DFT results

BaCuTiSe₃ (Cmcm); r²SCAN; unsigned quadrupole coupling constant (QCC) of Cu: 0.913 MHz; highest NQR transition frequency for Cu: 0.491 MHz; V_zz at the Ti nucleus: 5.76 ×10²¹ V/m²; Ti quadrupolar asymmetry parameter η_Q: 0.73; unsigned quadrupole coupling constant (QCC) of Ti: 34.4 MHz; highest NQR transition frequency for Ti: 6.96 MHz
Tl₂NpGeS₄ (P2/m); HSE06; calculated energy gap: 1.21 eV
Fe2(PO4)3 (R-3c); r²SCAN+U; total magnetic moment per atom: 0.76 Bohr magnetons per atom
InFeF₆ (P1̄), ε_[112̄0] = -1.5%, uniaxial; HSE06; highest Gamma-point phonon wavenumber of the calculated cell: 634.9 1/cm; highest spin magnetic moment among all atomic sites: 4.289 μB
chalcopyrite ZnSiP₂; r²SCAN; electron Fröhlich coupling constant: 0.169; polaronic binding energy of a conduction electron: 8.7 meV; polaron mass for electrons: 0.37 mₑ; hole Fröhlich parameter α_h: 0.171; hole polaron binding energy: 8.8 meV; hole-polaron mass m_pol: 0.36 mₑ
amorphous Si57La43 oxynitride with 12% N; r²SCAN (remark: a learned potential made the glass); formation energy E_f: -3.047 eV atom⁻¹
BaTeO3 (P21/c); HSE06; calculated direct band gap: 5.08 eV; calculated energy gap including spin-orbit interaction: 5.06 eV; calculated E_g^dir (with SOC): 5.06 eV; vs measured: smallest direct gap = 4.3 eV (powder, diffuse reflectance), band gap = 4.2 eV (powder, diffuse reflectance)
Cs₂V₅O₁₃ (I4mm); r²SCAN; shear modulus of elasticity: 17 GPa; modulus of elasticity: 39 GPa